Cr2B (space group I4/mcm, no. 140) (external pressure of 4.5 GPa) was studied in DFT-LDA, where its volume equals 8.8 A^3/atom. As measured, Cr2B (I4/mcm) at ambient pressure has a volume of 9.67 Å³/atom (diffraction). Within HSE06 hybrid DFT, an interstitial C atom in t-ZrO2 (remark: further charges may be stable) is found to have a transition level (+4/+2) above Ev of 3.69 eV, a transition level (+4/+2) below Ec of 2.02 eV, a transition level (+2/0) above Ev of 3.96 eV and a transition level (+2/0) below Ec of 1.75 eV.